Calculated properties

compound; symmetry; case; functional; result; experiment
Ca2N2H; C2/c; -; r2SCAN; lowest optical phonon at the zone centre (negative if imaginary) 156.4 cm⁻¹; -
tetragonal TiNi₄Al₅; P4/mmm; -; r2SCAN; "elastic constant (C11) 225 GPa; elastic constant (C12) 121 GPa; elastic constant (C13) 136 GPa; elastic constant (C33) 206 GPa; elastic constant (C44) 133 GPa; elastic constant (C66) 115 GPa"; -
Sr3GeO; Pnma; at 600 K; r²SCAN+rVV10; "lattice thermal conductivity 1.1 W/(m K); isotopically pure lattice thermal conductivity 1.1 W/(m K); lattice thermal conductivity in 100 nm grains 0.97 W/(m K); lattice thermal diffusivity 0.68 mm²/s; isochoric heat capacity 1.61 MJ/(m³ K); heat capacity weighted anharmonic linewidth percent of frequency 6.5"; -
cubic Ti₃SnH; Pm3̄m; -; r2SCAN; states at Fermi level with spin-orbit coupling 0.92 per eV per atom; -
orthorhombic PtNiGeSi; Pmm2; under 5 GPa; LDA; "density of states within about 0.2 eV of the Fermi level 0.230 states/eV per atom; mean Fermi velocity 6.520 10⁵ m/s"; -
orthorhombic Sc₄Zn₃CdSn₄; Imm2; -; PBEsol; formation energy -0.45 eV per atom; -
orthorhombic Mg₂SnGeN₄; Pmn2₁; nickel on the tin site; r²SCAN with HSE06 band edges; "transition level above valence band (+2/+1) 0.32 eV; transition level below conduction band (+2/+1) 2.41 eV; transition level above valence band (+1/0) 0.64 eV; transition level below conduction band (+1/0) 2.09 eV; transition level above valence band (0/-1) 1.45 eV; transition level below conduction band (0/-1) 1.28 eV"; -
DyAgTe2; P-421m; -; r²SCAN and r²SCAN+rVV10; "electronic permittivity 9.95; ionic permittivity 7.79; refractive index 3.15; birefringence 0.134; reflectance below the gap 0.269; electronic polarisability 20.8 Å³ per formula unit"; -
Sc2PdAl8; P4/mmm; -; r2SCAN; "resistivity at 300 K (a) 8.9 μΩ cm; resistivity at 300 K (c) 25 μΩ cm"; -
tetragonal SiO₂; I4̄2d; -; PBEsol; "lowest optical phonon at the zone centre (negative if imaginary) 130.8 cm⁻¹; mean lattice thermal conductivity at 300 K 10.62 W/(m K); lattice thermal conductivity across the c axis at 300 K 10.98 W/(m K); lattice thermal conductivity along the c axis at 300 K 9.904 W/(m K); mean lattice thermal conductivity at 300 K with a single isotope of each element 10.64 W/(m K)"; "SiO2 (amorphous, fused quartz): thermal conductivity = 1.38 W/(m K) (300 K); SiO2 (low quartz, P3121): thermal conductivity = 6.5 W/(m K) (single crystal, in the basal plane, 298 K); SiO2 (quartz, P3121): thermal conductivity = 13 W/(m K) (single crystal, along c, 298 K)"
tetragonal Ba₉In₄N (001); I4/m; top layer Ba₉In₄N, then Ba₉In₄N; r2SCAN; surface energy 0.43 J/m²; -
rhombohedral BaAl₂Sb₂O₇; R32; gap: HSE06, wavelength: 589, thickness: 500; r²SCAN with independent particles and HSE06's gap, at long wavelengths; "long-wave refractive index by independent particles 1.81; long-wave birefringence by independent particles 0.086"; -
BiNbO4; P21; -; r2SCAN; calculated least direct gap 3.61 eV; BiNbO4 (P-1): band gap = 3.36 eV (powder, diffuse reflectance)
Ba2MgMo4O10(SeO3)4; P1; -; r²SCAN+U; "electron density of states mass 9.1 m_e; effective density of conduction states at 300 K 6.9e+20 per cm³; distance to the next conduction band of its spin 0.19 eV; distance to the conduction bottom of the other spin 0.20 eV; hole density of states mass 12 m_e; effective density of valence states at 300 K 1.1e+21 per cm³"; -
As2O5; P212121; -; r2SCAN; "electron mass (along a) 0.38 m_e; electron mass (along c) 0.43 m_e; electron mass (along b) 0.45 m_e"; -
In0.5625Al0.4375As0.375Sb0.625/InAs on InAs(001); -; -; HSE06+SOC; "electron barrier from the first layer into the second -0.908 eV; hole barrier from the first layer into the second 0.338 eV; calculated first layer's gap 0.870 eV; calculated second layer's gap 0.300 eV"; -